Calculated properties

crystal, symmetry, system, experimental value, theory, remark, result
fergusonite YNbO4, -, -, -, r²SCAN, -, 11 component of the elastic stiffness tensor in Voigt notation 234 GPa; 12 component of the elastic stiffness tensor in Voigt notation 75.6 GPa; 13 component of the elastic stiffness tensor in Voigt notation 153 GPa; 22 component of the elastic stiffness tensor in Voigt notation 232 GPa; 23 component of the elastic stiffness tensor in Voigt notation 89.2 GPa; 33 component of the elastic stiffness tensor in Voigt notation 278 GPa
Sr3AsCl3, Pm-3m, -, -, r2SCAN+rVV10, -, hull distance 17 meV atom⁻¹; cohesive energy (E_coh) 4.22 eV per atom; density 3.33 g/cm3
Ba3Mg4In2, C2/m, -, -, r²SCAN, -, volume-normalised absorption cross-section of a small spherical particle in water over 400–700 nm 24 μm²/μm³; volume-normalised absorption cross-section of a small spherical particle in water over 700–1350 nm 6.6 μm²/μm³
C16F8I2, P21/c, P = 6 GPa, "C16F8I2 (P21/c) at ambient pressure: volume = 15.33 Å³/atom (123 K, diffraction)", r2SCAN+D3(BJ)-ATM, -, volume 12 Å³/atom
cubic ZrIr3 (100) deposited on monoclinic Ni3Sn4 (001), -, -, -, r2SCAN+rVV10, -, interfacial work of separation 4.65 J m-2; shortest film–substrate distance 2.61 angstrom; Φ(film) − Φ(substrate) 0.74 eV
Re2FeSn3, Cmmm, same cell size and shape as Mn2FeSn3, -, GGA-PBEsol, -, minimum optical phonon frequency ω_min at the Γ point (imaginary modes negative) 49.00 cm-1
Pd4Zn3Al2, C2/m, -, -, r²SCAN, "metallic, and in good metals electrons carry most of the heat", "B/G 2.91; compressional wave velocity 5.01 km s⁻¹; shear sound velocity 2.43 km s⁻¹; mean acoustic wave velocity 2.73 km s⁻¹; Debye temperature T_D 337 K; κ_L,min 0.94 W/(m·K)"
Ir6Zn5Sn, Immm, -, -, r²SCAN, -, ρλ figure of merit along the worst transport axis 12.1 ×10⁻¹⁶ Ω m²
melt-quenched amorphous O66.67Hf16.67Si16.67, -, "F_O center, site-averaged, electron reservoir at the VBM and atomic reservoirs of F2 and O2 molecules", -, r²SCAN, the same calculation in HSE06 failed its lab check; a learned potential made the glass, defect formation energy E_f in the +1 charge state -2.73 eV; defect formation energy E_f in the 0 charge state 1.46 eV; defect formation energy E_f in the -1 charge state 5.20 eV
ZnSnSbP, Cc, Sb-121 Moessbauer spectrometry, -, r2SCAN+rVV10, -, Sb isomer shift δ (vs. InSb) 0.06 mm/s; nuclear quadrupole coupling constant of antimony 12.12 mm/s; antimony electric field gradient (V_zz) -27.6 ×10²¹ V/m²; Sb quadrupolar asymmetry parameter η_Q 0.54
(001) Hg3BeS4 surface, I-42m, -, -, r²SCAN, -, VBM depth below vacuum 5.8 eV
Ba2NiCuIn6, R-3m, -, -, r²SCAN, -, barium electric field gradient (V_zz) -5.60 ×10²¹ V/m²; Ba quadrupolar asymmetry parameter η_Q 0.00; magnitude of C_Q(Ba) 32.0 MHz; highest NQR transition frequency for Ba 16.0 MHz; nickel electric field gradient (V_zz) -1.98 ×10²¹ V/m²; Ni quadrupolar asymmetry parameter η_Q 0.00
GaSe, C2/m, -, -, r2SCAN+rVV10, -, layer thickness between outermost atomic planes 3.20 angstrom; bulk interlayer spacing 5.22 angstrom; shortest interlayer contact 3.51 angstrom
O'3-NaNiO2, C2/m, -, volume = 9.98 Å³/atom (diffraction), BEEF-vdW, -, volume 10 Å³/atom
Zr4PdPt, P4/mcc, -, -, r²SCAN, -, reflectivity (450 nm) 53 %; reflectivity (550 nm) 59 %; reflectivity (633 nm) 61 %; reflectivity (650 nm) 61 %
SnAs2, Pa-3, -, -, r2SCAN+rVV10, -, net magnetization 0.0 μB per atom
K2Cu3Ge5O14, P-1, -, -, r²SCAN, -, 44 component of the elastic stiffness tensor in Voigt notation 30.5 GPa; 55 component of the elastic stiffness tensor in Voigt notation 40.9 GPa; 66 component of the elastic stiffness tensor in Voigt notation 29.4 GPa; 14 component of the elastic stiffness tensor in Voigt notation -9.6 GPa; 15 component of the elastic stiffness tensor in Voigt notation -7.5 GPa; 16 component of the elastic stiffness tensor in Voigt notation -14.6 GPa
CuGa15As15At, Cm, -, -, r2SCANh, -, volume 23 Å³/atom
brannerite-type ZnV2O6, C2/m, "gap: HSE06, wavelength: 193, period: 100, width: 30, height: 150", -, "Meep, on r2SCAN with the gap of HSE06", -, wire-grid polarisation extinction ratio for 193 nm light 35.6 dB; transmittance of the wire-grid polariser at a wavelength of 193 nm 28 %
chalcopyrite CuAlS2, I-42d, negative charge carriers (e⁻), -, r2SCAN + spin-orbit coupling, -, (S²σ/τ)_max at room temperature subject to abs(S) ≥ 100 μV/K 7.8 ×10¹⁰ W/(m K² s)
CaCoSi4O10, Ccce, at T = 300 K, -, r2SCAN+U, -, size of cubic forces relative to harmonic forces in per cent for classical thermal motion 14
FeNb4S8, P63/mmc, -, -, r²SCAN, -, shear modulus μ 57.5 GPa; Young's modulus 139 GPa; ν 0.21; density 4.81 g/cm3; modulus of hydrostatic compression 76.8 GPa; universal anisotropy 0.45
Y2InS, R-3m, -, -, r2SCAN+rVV10, -, shear modulus μ 39.7 GPa; Young's modulus 101 GPa; ν 0.28; density 5.44 g/cm3; modulus of hydrostatic compression 74.8 GPa; universal anisotropy 2.5
Nb3WSe8, Cm, -, -, r2SCAN+rVV10, -, ρλ figure of merit along the worst transport axis 334 ×10⁻¹⁶ Ω m²; current spin polarization 100 %
In4Al3P5Sb2, Cm, -, -, optPBE-vdW, -, computed maximum bandgap in the neighbourhood of the Fermi energy 0.480 eV; computed HOMO-LUMO gap 0.480 eV
Ba12Ir2Au5, C2/m, -, -, r²SCAN, -, DOS(E_F) (with SOC) 0.62 per eV per atom
VWB2, Pmc21, -, -, r²SCAN, -, bulk modulus K 327 GPa
Na2PSe2S, C2/m, -, -, r2SCAN+rVV10, -, d_NN(P–S) 2.03 angstrom; d_NN(P–Se) 2.18 angstrom; d_NN(Na–S) 2.88 angstrom
FeCo2Pt, P4mm, -, -, GGA-PBEsol, without LO-TO splitting, highest phonon wavenumber at q = 0 (without LO–TO splitting) 279 cm-1
Gd3BiO6, P-3m1, -, -, r²SCAN, -, shear modulus μ 40 GPa; Young's modulus 109 GPa
HfTa2Nb2, R-3m, -, -, r²SCAN, -, interband imaginary permittivity ε″ at 3 eV 15; interband imaginary permittivity ε″ at 5 eV 18
Mg4Ag, I4/m, -, -, r²SCAN, -, ε_1 at 633 nm -34; ε″(633 nm) 18